[r²SCAN+rVV10] Lu5Au2Te2 in Cmce: Fermi-level DOS projected onto Lu 5d orbitals (per eV per Lu atom) = 1.02, Fermi-level DOS projected onto Lu 4f orbitals (per eV per Lu atom) = 0.002, Fermi-level DOS projected onto Au 5d orbitals (per eV per Au atom) = 0.060, Fermi-level DOS projected onto Te 5s orbitals (per eV per Te atom) = 0.015, Fermi-level DOS projected onto Te 5p orbitals (per eV per Te atom) = 0.086
[DFT-r2SCAN] SrSi(PO4)2 in C2/m: electron DOS mass mde = 0.51 m_e, effective density of states at the conduction band edge at 300 K = 9.1e+18 cm⁻³, energy distance from the lowest conduction band to the next = 1.53 eV, effective hole mass = 2.0 m_e, density of states effective mass of holes = 5.0 m_e, effective density of states in the valence band at 300 K = 2.8e+20 cm⁻³
[r²SCAN+rVV10] Ti(0001) on C-ended Ti3AlC(001) (antiperovskite structure): W_sep = 4.00 J/m2, W_adh (upper limit 2 × metal surface energy) = 4.00 J/m2, Young–Dupré contact angle = 48 degrees, interlayer distance at the interface = 1.78 Å
[r²SCAN+rVV10 shifted to the HSE06 gap] AgTeS2O8 in C2/m: long-wavelength index of refraction = 1.93, high-frequency dielectric constant ε∞ = 3.72, n at 589 nm = 2.06, birefringence Δn at long wavelengths = 0.244, optical birefringence at 589 nm = 0.266, direct absorption onset at α = 1 μm⁻¹ = 2.34 eV
[r²SCAN+rVV10] Al (111) on a HfO2 (−111) (baddeleyite type) substrate (remark: this method failed its lab check): W_sep = 0.93 J/m2, W_adh (upper limit 2 × metal surface energy) = 0.93 J/m2, Young–Dupré contact angle = 96 degrees
[DFT-r2SCAN] YScMgCo in No. 99: magnesium electric field gradient (Vzz) = -0.91 ×10²¹ V/m², asymmetry parameter η of the Mg EFG tensor = 0.00, magnitude of the Mg quadrupole coupling constant = 4.37 MHz, highest NQR transition frequency for Mg = 1.31 MHz, cobalt electric field gradient (Vzz) = 0.70 ×10²¹ V/m², asymmetry parameter η of the Co EFG tensor = 0.00
[r²SCAN+rVV10] AcAgMgTe3 in P21/m: silver electric field gradient (Vzz) = 1.07 ×10²¹ V/m², asymmetry parameter η of the Ag EFG tensor = 0.27, magnesium electric field gradient (Vzz) = -0.49 ×10²¹ V/m², asymmetry parameter η of the Mg EFG tensor = 0.45, magnitude of the Mg quadrupole coupling constant = 2.36 MHz, highest NQR transition frequency for Mg = 0.681 MHz
[r²SCAN+rVV10] La3RhNTe in No. 11: unscreened plasma energy of the conduction electrons = 2.12 eV, minimum Drude plasma frequency over polarization directions = 1.32 eV, lowest bulk plasmon energy = 11.94 eV, solar absorptance of an opaque sample = 67 %, visible transmittance T_vis at a film thickness of 10 nm = 44 %, spectral extent of optical hyperbolicity = 0.00 eV
[r²SCAN + SOC] Cs2LiPO4 in No. 36, negative charge carriers (e⁻): thermoelectric power (TEP) at 600 K with doping of 1e+18 per cubic centimetre = -480 μV K⁻¹, thermoelectric power (TEP) at 600 K with doping of 1e+19 per cubic centimetre = -285 μV K⁻¹, thermoelectric power (TEP) at 600 K with doping of 1e+20 per cubic centimetre = -114 μV K⁻¹
[DFT-r2SCAN] Sr4MgIn3 in R-3m: atomic volume = 34.0 Å^3/atom
[PBEsol0] AgNa2Cl3 in No. 164: atomic volume = 21.3 Å^3/atom
[DFT-r2SCAN] ZrCoAl in No. 62: minimum Co–Al interatomic distance = 2.47 Å, minimum Zr–Co interatomic distance = 2.54 Å
[r²SCAN+rVV10] C4H14N2O7S2Zn in No. 2: elastic constant C44 = 12.8 GPa, elastic constant C55 = 14.7 GPa, elastic constant C66 = 11.5 GPa, elastic constant C14 = -0.8 GPa, elastic constant C15 = 1.3 GPa, elastic constant C16 = 0.7 GPa
[DFT-r2SCAN] Y2Pt9Ge in No. 123: shear modulus G = 61.4 GPa, elastic modulus = 167 GPa, Poisson coefficient = 0.36, density ρ = 16.8 g/cm^3, B = 198 GPa, universal elastic anisotropy index = 0.56
[DFT-r2SCAN] TaRhP in Pnma (remark: has imaginary modes): largest imaginary phonon frequency = -51 1/cm, upper limit of the phonon spectrum = 403 1/cm
[DFT-r2SCAN] SrCuGa4 in No. 63: spectral extent of optical hyperbolicity = 0.00 eV, mean imaginary dielectric constant ε₂ due to interband transitions at wavelengths of 800 to 2500 nm = 63
[PBEsol+DMFT] NaCuPS4 in No. 82: maximum long-time d-shell magnetic moment in the paramagnetic phase = 0.162 μB, largest instantaneous d-shell magnetic moment = 0.509 μB
[PBEsol+DMFT] Zr2CoIr3In2 in No. 21, +3% biaxial strain in the (010) plane: maximum long-time d-shell magnetic moment in the paramagnetic phase = 0.880 μB, largest instantaneous d-shell magnetic moment = 1.569 μB, mass enhancement m*/m = 2.214
[DFT (LDA)] Cu5SnSi in P4/mmm, -2% uniaxial strain along [110]: computed E_gap = 0.00 eV
[r²SCAN+rVV10] LaSbS3 in No. 14: band gap pressure coefficient = -62.4 meV/GPa, computed band gap volume deformation potential = 1.69 eV, computed change in the smallest direct energy gap per unit volumetric strain = 1.74 eV, B = 27.2 GPa
[DFT-PBEsol] TiIrRhPt in Pmmm, -3% uniaxial strain along [100]: atomic volume = 14.0 Å^3/atom
[r²SCAN with HSE06 band edges] rosiaite-type calcium metaantimonate, O-site Cl (remark: further charges may be stable): number of unpaired electrons (q = +1) = 0.00, number of unpaired electrons (q = 0) = 1
[r²SCAN+rVV10] TlGaTe2 in I4/mcm: atomic volume = 30.6 Å^3/atom; vs observed: volume = 30.48 Å³/atom (diffraction)
[DFT-r2SCAN] Fe5Rh in No. 12: occupation n_3d per Fe atom = 6.7, centre of gravity of the occupied Fe 3d states with respect to the Fermi energy = -2.54 eV, occupation n_4d per Rh atom = 8.4, centre of gravity of the occupied Rh 4d states with respect to the Fermi energy = -3.02 eV
[DFT-r2SCAN] Tl8Pb in I4/mmm: plasma frequency = 6.89 eV, √⟨v_F²⟩ = 11.0 ×10⁵ m/s, bulk resistivity × electron mean free path = 12.1 ×10⁻¹⁶ Ω m², lowest free-carrier plasma energy = 6.83 eV, ħω_p (max) = 7.00 eV, resistivity × MFP along the best axis = 11.1 ×10⁻¹⁶ Ω m²
[r²SCAN+rVV10] Na3Y2TiTe6 in No. 12: hole effective mass along [010] = 1.6 m_e, hole eff. mass (5° from a) = 7.2 m_e, hole mass 5° off the ab-plane normal = 16 m_e
[r²SCAN with HSE06 band edges] SrZnAsF in No. 129, Zn-site Al, in the growth that favours it most (remark: further charges may be stable): defect formation energy at the valence band maximum (q = +1) = -0.68 eV, defect formation energy at the valence band maximum (q = 0) = 0.81 eV
[r²SCAN + SOC] alpha-iodic acid: spin-orbit-induced spin splitting in the valence band = 31 meV, conduction band spin-splitting energy = 110 meV, linear spin-splitting coefficient of the conduction band = 0.65 eV Å
[DFT-r2SCAN] Sc3AuGa5 (0001) surface in No. 189, outermost layer Sc3Au, subsurface 5 Ga: work function φ = 4.01 eV
[r²SCAN+rVV10] Fr2PdBr6 in No. 225: formation energy relative to the convex hull = 0.0 meV atom⁻¹, density ρ = 5.58 g/cm^3, heat of formation with spin-orbit effects included = -1.160 eV/atom
[r²SCAN+rVV10] Ba3Pd4Bi2 in No. 12: unscreened plasma energy of the conduction electrons = 2.79 eV, minimum Drude plasma frequency over polarization directions = 0.47 eV, lowest bulk plasmon energy = 9.86 eV, solar absorptance of an opaque sample = 53 %, visible transmittance T_vis at a film thickness of 10 nm = 36 %, spectral extent of optical hyperbolicity = 0.26 eV
[DFT-r2SCAN] MgZr9In2 in No. 123: bulk resistivity times mean free path along the axis where the product is largest = 17.3 ×10⁻¹⁶ Ω m²